Simulation summary

Compound & Space group & System & Theory & Remark & Result & lab value \\
\hline
Sr2CoFeO6 & P4/mmm & - & DFT-r2SCAN & - & maximum magnetic moment on an individual atom 2.89 μ_B; magnetisation μ$_{0M}$ 0.67 T; Fermi-level spin polarization magnitude 34 %; magnetic energy difference ΔE = E$_{other}$ − E$_{FM}$ (lowest-energy other order) 27 meV per magnetic atom & SrFe0.5Co0.5O3 (alloy, Pm-3m): saturation moment per atom 0.6 μB \\
Cs2Zn3TeS3 & Cm & - & r²SCAN+rVV10 & - & crystal density 4.62 g/cm^3; E$_{compound}$ − E$_{competing}$ phases 30 meV/atom; cohesive energy E$_c$ 3.12 eV/atom & - \\
cubic manganese indium carbide (Mn$_3$InC) & Pm-3m, cubic & (100) surface & RPBE & relaxed again to a volume 16% larger than its try's & H adsorption energy (RPBE) -0.11 eV; adsorption energy of CH$_3$ calculated with the RPBE functional 1.02 eV; ΔE_H* − ΔE_CH$_3$* from RPBE -1.13 eV & - \\
orthorhombic mercury(II) bromide iodide & Cmc2$_1$, orthorhombic & - & r²SCAN+D4 & - & crystal density 6.07 g/cm^3; E$_{compound}$ − E$_{competing}$ phases 5 meV/atom & - \\
trigonal Ir-Cu-Al compound IrCuAl & P3m1, trigonal & - & SevenNet-0 (machine-learned potential) & - & atomic volume 13.5 Å³/atom & - \\
orthorhombic Fe$_2$O(BO$_3$) & Pnma, orthorhombic & - & DFT-r2SCAN & - & magnetic moment per atom 0.00 μB per atom & - \\
FeNi3N & Pm-3m & - & DFT-PBE & - & magnetic moment per atom 0.00 μB per atom & (Fe0.25Ni0.75)4N (alloy, γ' perovskite-type, Pm-3m): saturation moment per atom 0.678 μB (powder, 80 K, vibrating sample magnetometer) \\
hexagonal Al-Cu compound AlCu$_3$ & P-6m2, hexagonal & using the NiCu$_3$ cell parameters & DFT-PBEsol & doubtful & λ$_e$-ph 0.124 & - \\